{"formula": "Cr₃N₂", "sg": "R3̄m", "case": "with the lattice vectors of Mo₃N₂", "xc": "GGA-PBEsol", "average DOS within approximately ±0.2 eV of the Fermi level [states/eV per atom]": 1.091}
{"formula": "monoclinic hafnium dioxide", "sg": "P2₁/c", "case": "silicon-for-hafnium substitution next to the fluorine interstitial (Si_{Hf}–Fᵢ)", "xc": "r²SCAN", "remark": "the host may rearrange around Si_Hf–F_i(0); Si_Hf–F_i can rearrange into a lower defect", "metastable (0/+) charge transition level above the VBM [eV]": -0.67}
{"formula": "CaMg₉Pt₂", "sg": "I4₁/amd", "xc": "r²SCAN", "density of states at the Fermi level with spin-orbit coupling [per eV per atom]": 0.57, "SOC-corrected cohesive energy [eV per atom]": 2.69}
{"formula": "cesium indium diphosphate (CsInP₂O₇)", "sg": "P2₁/c", "xc": "r²SCAN", "energy offset between the first and second valence bands [eV]": 0.00}
{"formula": "boron monoselenide (BSe)", "sg": "R3̄m", "xc": "HSE", "calculated smallest direct gap [eV]": 3.92}
{"formula": "DyTi₂Co₂", "sg": "I4/mmm", "xc": "SevenNet-0 (machine-learned potential)", "remark": "doubtful: it relaxed to a cell whose proportions differ from the given one's by over 8%", "lowest zone-center optical phonon frequency (negative if imaginary) [cm⁻¹]": 95.06}
{"formula": "Fe₂NiPdN", "sg": "P4/mmm", "xc": "r2SCAN + spin-orbit coupling", "nitrogen orbital moment m_orb for S ∥ a [Bohr magnetons]": 0.002}
{"formula": "Sr₂Pd₇In₁₂", "sg": "P6̄", "xc": "r²SCAN", "plasma frequency ωp [eV]": 3.77, "root-mean-square Fermi velocity [×10⁵ m/s]": 5.73, "product of electrical resistivity ρ and carrier mean free path λ [×10⁻¹⁶ Ω m²]": 22.0, "minimum plasma frequency [eV]": 2.57, "largest principal plasma frequency [eV]": 5.42, "figure of merit ρλ along the optimal transport axis [×10⁻¹⁶ Ω m²]": 11.5}
{"formula": "Cr₃NiRh₁₂", "sg": "P4/mmm", "xc": "r²SCAN", "remark": "metallic, and in good metals electrons carry most of the heat", "bulk/shear modulus ratio": 1.68, "longitudinal acoustic velocity [km/s]": 6.21, "S-wave velocity VS [km/s]": 3.58, "average elastic wave velocity vm [km/s]": 3.97, "ΘD [K]": 497, "κph,min [W m-1 K-1]": 1.3}
{"formula": "Sr3LaMnCrO8", "sg": "Amm2", "case": "at 300 K", "xc": "r2SCAN+U", "a-axis lattice thermal conductivity of a single 100 nm grain [W m-1 K-1]": 4.2, "intragrain lattice thermal conductivity along b for a grain size of 100 nm [W m-1 K-1]": 4.2, "intragranular κ_lat along the c axis (grain size 100 nm) [W m-1 K-1]": 3.2}
{"formula": "Ca₄SiSb", "sg": "P4/mmm", "xc": "r²SCAN", "Re(ε) at 633 nm": 8.5, "imaginary part of the dielectric function at 633 nm": 3.8}
{"formula": "AuGaSe₂", "sg": "I4̄2m", "xc": "GGA-PBEsol", "direction-averaged hole mass mh (harmonic mean) [m₀]": 0.500, "VRH shear modulus G [GPa]": 9.30, "isotropic Young's modulus in the Voigt–Reuss–Hill (VRH) scheme [GPa]": 25.26, "elastic stiffness c11 [GPa]": 54.17, "elastic stiffness c12 [GPa]": 47.66, "elastic stiffness c13 [GPa]": 11.03}
{"formula": "GaVF₃", "sg": "Pm3̄m", "xc": "r2SCAN+U", "closest V–F contact distance [Å]": 2.06, "closest Ga–F contact distance [Å]": 2.92}
{"formula": "monoclinic WO2", "sg": "P21/c", "xc": "r2SCAN+U shifted to the HSE06 gap", "calculated absorption onset energy minus bandgap [eV]": 0.27, "direct absorption edge (α = 10 μm⁻¹) [eV]": 1.27, "linear absorption coefficient (direct transitions, 589 nm) [per μm]": 13, "maximum theoretical PV efficiency for a 0.5-micrometer-thick absorber (direct absorption only) [%]": 1.2}
{"formula": "V2PtN", "sg": "P63/mmc", "xc": "r²SCAN", "λ_dip (reflectance) [nm]": 690, "dip reflectance [%]": 60}
{"formula": "Mg3ZnTe4", "sg": "P-43m", "xc": "r2SCAN+rVV10", "elastic tensor component C11 [GPa]": 53.8, "elastic tensor component C12 [GPa]": 35.3, "elastic tensor component C44 [GPa]": 20.9}
{"formula": "beta-manganese monosulfide", "sg": "F4̄3m", "xc": "PBE+U", "top Γ-point phonon frequency ν_max with the long-range dipole-dipole (LO-TO) correction [cm⁻¹]": 333, "zone-center LO phonon frequency [cm⁻¹]": 333}
{"formula": "cubic barium tin oxide", "sg": "Pm3̄m", "xc": "r2SCAN0", "calculated smallest direct gap [eV]": 4.49, "density [g/cm3]": 7.32, "decomposition energy (negative if stable) [meV per atom]": -40, "observed": "smallest direct gap = 3.1 eV (cubic perovskite, single crystal, optical transmission), density = 7.24 g/cm³"}
{"formula": "Y3Si3O10F", "sg": "P21/c", "xc": "r²SCAN", "maximum polar-mode LO frequency ωLO [cm⁻¹]": 1078}
{"formula": "ordered AlAs₀.₆Sb₀.₄", "sg": "Imm2", "xc": "TM", "mean atomic volume [Å3/atom]": 25}
{"formula": "ScTi2", "sg": "Cmcm", "xc": "r²SCAN", "remark": "The state that began with all its spins parallel has moments of quite other sizes and reversed spins on Ti2, and lies 18 meV per spin above this order in r2SCAN, which is far less than spins in those directions do in the model. So its spins don't follow the model, and none of these values can be relied on", "ΘCW [K]": -516}
{"formula": "Y₃Sb₂Se", "sg": "P3̄m1", "xc": "r2SCAN+rVV10", "Re(ε) at 633 nm": 9.4, "imaginary part of the dielectric function at 633 nm": 7.1}
{"formula": "Sc₂AgAu₄Al", "sg": "R3̄m", "xc": "r²SCAN", "mean atoms-in-molecules (AIM) charge on Sc [e]": 1.68, "mean atoms-in-molecules (AIM) charge on Ag [e]": -0.08, "mean atoms-in-molecules (AIM) charge on Au [e]": -1.23, "mean atoms-in-molecules (AIM) charge on Al [e]": 1.63}
{"formula": "wurtzite zinc(II) oxide", "sg": "P6₃mc", "case": "migration of the zinc interstitial, ion charge: 2, path: the easiest", "xc": "r2SCAN on a learned potential's paths", "migration barrier Em [eV]": 0.33}
{"formula": "Cs₂LiTlF₆", "sg": "Fm3̄m", "xc": "r²SCAN", "E_above_hull [meV per atom]": 19, "atomisation energy per atom [eV per atom]": 3.71, "density [g/cm3]": 5.83, "formation enthalpy with spin-orbit coupling [eV per atom]": -2.666}
{"formula": "Cd₃S₂Se", "sg": "Immm", "case": "neutral hydrogen interstitial (Hᵢ), 30-atom simulation cell, with respect to the elemental phases", "xc": "LDA", "remark": "doubtful: it includes the strain energy of another functional's geometry", "formation energy E_f [eV]": 0.0}
{"formula": "Ca5Ag2Ga", "sg": "I4/mcm", "xc": "r²SCAN", "Ag 4d electron count per atom (filled states)": 9.9, "EF-referenced center of mass of the occupied Ag 4d partial DOS [eV]": -5.20, "Ga 4s electron count per atom (filled states)": 1.7, "EF-referenced center of mass of the occupied Ga 4s partial DOS [eV]": -5.74, "Ga 4p electron count per atom (filled states)": 3.6, "EF-referenced center of mass of the occupied Ga 4p partial DOS [eV]": -1.14}
{"formula": "Ba₂Hf₃Se₈", "sg": "C2/m", "xc": "r2SCAN+rVV10", "E_above_hull [meV per atom]": 75, "atomisation energy per atom [eV per atom]": 5.32, "density [g/cm3]": 6.07, "formation enthalpy with spin-orbit coupling [eV per atom]": -1.774}
{"formula": "K3TeF", "sg": "Pm-3m", "xc": "r2SCAN+rVV10", "mean atoms-in-molecules (AIM) charge on K [e]": 0.80, "mean atoms-in-molecules (AIM) charge on Te [e]": -1.52, "mean atoms-in-molecules (AIM) charge on F [e]": -0.88}
{"formula": "CeScCl₅", "sg": "P2₁/m", "xc": "r2SCAN+U", "μ_Ce [Bohr magnetons]": 1.19, "μ_Sc [Bohr magnetons]": 0.38}
{"formula": "NiMoAs₂", "sg": "P6₃/mmc", "xc": "GGA-PBEsol", "formation energy per atom [eV per atom]": -0.3}
{"formula": "SnPt₃Te₈", "sg": "P2/m", "xc": "r²SCAN", "cell length a [Å]": 7.045, "unit-cell edge length b [Å]": 4.068, "c lattice constant [Å]": 11.69, "density [g/cm3]": 8.549, "mean NN distance [Å]": 2.732, "β (conventional cell) [degrees]": 90.76}